DFT results

LiBaSn₂ [Cmcm, #63] by phonons alone in PBEsol, at 300 K => electron MFP at 300 K 3.1 nm
KSnCl3 [Pnma] by r2SCAN+rVV10 => formation energy -1.64 eV/atom
Y₂ScB₅ [Cmcm, #63] by DFT (PBE) => formation energy -0.55 eV/atom
Ga₂AlNP₂ [Imm2, #44] by HSE06@PBE => calculated energy gap 1.16 eV
Hf₂CN [P4/mmm, #123] by rSCAN => average DOS within approximately ±0.4 eV of the Fermi level 0.198 states/eV per atom
PbBiCu₄FeS₆ [Pmc2₁, #26] by r2SCAN meta-GGA => formation energy -0.42 eV/atom
ScTaO4 [I41md], temperature: 300 by Boltzmann equation in PET-MAD, on a structure that the potential relaxed and DFT didn't => average lattice thermal conductivity at 300 K from the Boltzmann transport equation with a machine-learned potential 8.21 W m-1 K-1, phonon thermal conductivity in the direction of highest conductivity at 300 K from Boltzmann transport calculations with an ML potential 10.73 W m-1 K-1, MLIP-BTE phonon thermal conductivity at 300 K, minimised over all directions 6.95 W m-1 K-1, max/min LTC anisotropy at 300 K (MLIP-BTE) 1.54, isotopically pure mean κL at 300 K (MLIP, BTE) 8.21 W m-1 K-1, mean frequency-normalised phonon linewidth at 300 K from MLIP-based Boltzmann transport 2.2 %
rock-salt SrS [Fm-3m], +4.5% shear strain between [001] and [110] by DFT (PBE) => calculated energy gap 2.39 eV [lab value: unstrained SrS (Fm-3m): band gap = 4.1 eV]
NaBaCo₂O₄ [I-4, #82] by r2SCAN+U => largest site-resolved magnetic moment 2.80 Bohr magnetons, magnetization 0.10 T, E(lowest non-FM order) − E(FM) -71 meV per magnetic atom
BaCaTi₂O₆ [Amm2, #38] by evGW0 from r2SCAN => minimum direct band gap (evGW0) 5.24 eV
Ba₂InNbO₆ [P4/mmm, #123], (001) in-plane biaxial strain of +1% by vdW-DF2 => calculated Eg^dir 1.298 eV
AgGaTe₂ [I-42d, #122] by r2SCAN+rVV10 => crystallographic density Dx 5.96 g/cm³, formation energy ΔEcp relative to the most competing phases -27 meV per atom, crystal binding energy relative to isolated atoms 3.09 eV/atom [lab value: density = 5.96 g/cm³ (chalcopyrite), cohesive energy = 2.81 eV per atom (heat of atomization)]
RhSn4 [P4/nbm] by r2SCAN meta-GGA => crystallographic density Dx 8.27 g/cm³, formation energy ΔEcp relative to the most competing phases 54 meV per atom, crystal binding energy relative to isolated atoms 3.89 eV/atom, electronic density of states at the Fermi level N(EF) 0.35 per eV per atom
KAcS₂ [R-3m, #166] by an optimally tuned hybrid (PBE-based) => optimally tuned short-range exact-exchange fraction 35.5 %, spatial spread of the Wannier orbital on which the hybrid functional is tuned 2.38 Å²
CuMgS₂ [C2/m, #12] by DFT (PBEsol) => average DOS within approximately ±0.2 eV of the Fermi level 0.416 states/eV per atom, mean carrier speed at the Fermi energy 4.575 10⁵ m/s
Cs₂AgVCl₆ [P-3m1, #164] by r2SCAN+rVV10 => crystallographic density Dx 3.80 g/cm³, formation energy ΔEcp relative to the most competing phases 2 meV per atom, crystal binding energy relative to isolated atoms 3.57 eV/atom
Al₅CrO₆(OH)₆ [P2₁/m, #11] by r2SCAN+U => crystallographic density Dx 3.55 g/cm³, formation energy ΔEcp relative to the most competing phases 4 meV per atom
MnV₂O₇ [P2₁/c, #14] by r2SCAN+U => formation energy -2.13 eV/atom
ScInN₂ [P4/mmm, #123], (001) in-plane biaxial strain of -1% by DFT (PBEsol) => lattice parameter a 3.181 Å, lattice parameter c 4.639 Å, crystallographic density Dx 6.641 g/cm³, nearest-neighbor distance averaged over all atoms 2.250 Å, minimum first-shell distance around N 2.250 Å, distance from nitrogen to the furthest atom in its first coordination sphere 2.320 Å
CsCl-type TiRu, pressurized to 1.5 GPa by r2SCAN meta-GGA => volume 14.3 A^3/atom [lab value: TiRu (Pm-3m) at ambient pressure: volume = 14.42 Å³/atom (diffraction)]
CsAgNiF₆ [F222, #22] by r2SCAN+U => largest site-resolved magnetic moment 1.04 Bohr magnetons, magnetization 0.00 T
Li2HgSnTe4 [I-42m] by r2SCAN meta-GGA => optical dielectric constant (AMSET input) 8.2, electron DP constant 1.9 eV
epsilon-ZrH2 [I4/mmm], -3.6% uniaxial strain along [100], other dimensions held by DFT (PBEsol) => average DOS within approximately ±0.2 eV of the Fermi level 0.212 states/eV per atom, mean carrier speed at the Fermi energy 4.276 10⁵ m/s, Drude ħω_p (rms average over x, y and z) 3.763 eV, ρ × λ (directional average) 18.34 10⁻¹⁶ Ω m², strain energy 9.396 meV per atom, uniaxial stress (tension positive) -9.242 GPa
bcc Ba by r2SCAN meta-GGA => average DOS within approximately ±0.2 eV of the Fermi level 1.240 states/eV per atom, mean carrier speed at the Fermi energy 3.887 10⁵ m/s, Drude ħω_p (rms average over x, y and z) 2.893 eV, ρ × λ (directional average) 25.60 10⁻¹⁶ Ω m²